compound; space group; case; method; result; lab value
NaP3; R-3m, No. 166; -; DFT-PBEsol; "elastic constant C33 19.99 GPa; elastic constant C44 1.09 GPa; Poisson's ratio (Hill average) 0.442; longitudinal speed of sound in a polycrystal 3.130 km/s; transverse speed of sound in a polycrystal 1.012 km/s; elastic Debye temperature 109.9 K"; -
HfWTiC3; P3m1, No. 156; -; DFT-PBEsol; "elastic constant C33 535.4 GPa; elastic constant C44 233.7 GPa; Drude plasma energy (mean over directions) 4.326 eV; Drude plasma energy (in the basal plane) 4.365 eV; Drude plasma energy (along c) 4.245 eV; resistivity times mean free path, ρλ (mean over directions) 14.59 10⁻¹⁶ Ω m²"; -
HfTaNb2C4; P4/mmm; -; DFT-PBEsol; "elastic constant C33 689.7 GPa; elastic constant C44 183.7 GPa; Poisson's ratio (Hill average) 0.212; longitudinal speed of sound in a polycrystal 7.422 km/s; transverse speed of sound in a polycrystal 4.485 km/s; elastic Debye temperature 658.7 K"; -
Ni3Pb2O2; R-3m, No. 166; -; DFT-PBEsol; "elastic constant C33 71.58 GPa; elastic constant C44 32.16 GPa; Poisson's ratio (Hill average) 0.289; longitudinal speed of sound in a polycrystal 3.237 km/s; transverse speed of sound in a polycrystal 1.762 km/s; elastic Debye temperature 234.5 K"; -
TiSiC2; R3m, No. 160; -0.75% equibiaxial strain in (0001); DFT-PBEsol; "elastic constant C33 386.6 GPa; elastic constant C44 16.41 GPa; energy relative to the unstrained cell 1.770 meV/atom; mean in-plane stress, positive in tension -3.147 GPa; Poisson's ratio (Hill average) 0.365"; -
alpha-GeTe; -; +0.75% equibiaxial strain in (0001); DFT-PBEsol; "elastic constant C33 55.89 GPa; elastic constant C44 35.84 GPa; energy relative to the unstrained cell 0.912 meV/atom; mean in-plane stress, positive in tension 0.740 GPa; Poisson's ratio (Hill average) 0.206; longitudinal speed of sound in a polycrystal 3.656 km/s"; "unstrained GeTe (R3m): longitudinal speed of sound = 3.3 km/s (polycrystal, resonant ultrasound spectroscopy); unstrained GeTe (rhombohedral, R3m): Poisson's ratio = 0.25 (ceramic, 300 K, derived from ultrasonic sound velocities)"
WMo; P4/nmm, No. 129; -; DFT-PBEsol; "elastic constant C33 521.5 GPa; elastic constant C44 127.3 GPa; Poisson's ratio (Hill average) 0.300; longitudinal speed of sound in a polycrystal 5.729 km/s; transverse speed of sound in a polycrystal 3.063 km/s; elastic Debye temperature 408.3 K"; -
cristobalite-type BPO4; -; -; r2SCAN+rVV10; "elastic constant C33 182.5 GPa; elastic constant C44 73.60 GPa; Poisson's ratio (Hill average) 0.126; longitudinal speed of sound in a polycrystal 7.383 km/s; transverse speed of sound in a polycrystal 4.829 km/s; elastic Debye temperature 724.2 K"; -